rutile tantalum(IV) oxide, (210) face | r²SCAN | γ_surf 1.44 J/m2
alpha-potassium hydrogen fluoride, at a pressure of 8 GPa | GGA-PBEsol | bulk modulus B_0 68 GPa; vs expt.: KHF2 (I4/mcm) at ambient pressure: bulk modulus = 25.1 GPa (powder)
RhTeCl [C2/m] | r2SCAN+rVV10 | V/N 23.3 A^3/atom
lanthanum oxytelluride [I4/mmm], (001)-plane biaxial strain: +1.5% | GGA-PBEsol | E_strained − E_unstrained 4.635 meV per atom | half-trace of the in-plane stress tensor (compression negative) 2.345 GPa
Sc2Ir3Ga5 [P4/mbm], element: Sc | a learned potential, harmonic, on a structure that the potential relaxed and DFT didn't | lowest Γ-point optical phonon frequency from a machine-learned potential (negative if imaginary) -25 cm-1 | ω_max(Γ) (MLIP, no LO-TO splitting) 288 cm-1 | MLIP-predicted frequency of the softest cell-doubling mode (negative for an unstable mode) -48 cm-1 | frequency of the most unstable phonon mode with a machine-learned interatomic potential (negative, or 0 if all modes are stable) -48 cm-1 | upper limit of the phonon spectrum predicted by an ML potential 315 cm-1
CoO3Zn2 [Cmc2_1] | r²SCAN | mass density 5.58 g cm⁻³ | decomposition energy ΔE_d (compound minus competing phases) 50 meV per atom | E_coh per atom 4.14 eV atom⁻¹
3C-carborundum, uniaxial strain ∥ [001]: -3%, transverse dimensions constant | GGA-PBEsol | average nearest-neighbor distance 1.871 Å | minimum first-shell distance around C 1.871 Å | largest C–ligand distance in the first coordination shell 1.871 Å
neighborite (sodium magnesium trifluoride) | GGA-PBE | mass density 2.94 g cm⁻³ | decomposition energy ΔE_d (compound minus competing phases) -27 meV per atom | E_coh per atom 4.44 eV atom⁻¹; vs expt.: density = 3.058 g/cm³ (orthorhombic perovskite, 298 K)
As2K4Zn [R-3m], at a pressure of 0.5 GPa | r²SCAN | V/N 35.4 A^3/atom; vs expt.: As2K4Zn (R-3m) at ambient pressure: volume = 36.67 Å³/atom (293 K, diffraction)
BaCo2O3 [Imm2], double counting: following, kelvin: 600 | PBEsol+DMFT at 600 K | relative DMFT spectral weight of the magnetic ions at the poorer gap edge (taken as 0 for no gap or a gap set by a wide band) 0.0 % | site-averaged persistent magnetic moment μ_Co in DMFT 2.9 Bohr magnetons
MnSO3·H2O [Ama2] | r2SCAN+U | ΔE_f -1.46 eV atom⁻¹
BiCl4Cu [I4_1/a] | r²SCAN | total magnetic moment per atom 0.00 μB/atom
RbTaSe3 [R3m] | r2SCAN+rVV10 | V/N 28.1 A^3/atom
F4FeNa4O [I4/mmm] | r²SCAN | mass density 3.50 g cm⁻³ | decomposition energy ΔE_d (compound minus competing phases) 128 meV per atom | E_coh per atom 4.05 eV atom⁻¹
Cl6ReV [P-1] | r2SCAN+U+rVV10 | maximum atomic magnetic moment μ_max 2.29 Bohr magnetons | μ_0M 0.00 T | energy by which FM order is favored over the best competing order -183.7 meV per magnetic atom
RuSn2 [I4/mcm] | r2SCAN+rVV10 | mass density 9.68 g cm⁻³ | decomposition energy ΔE_d (compound minus competing phases) 61 meV per atom | E_coh per atom 4.68 eV atom⁻¹ | total density of states (TDOS) at E_F 0.56 per eV per atom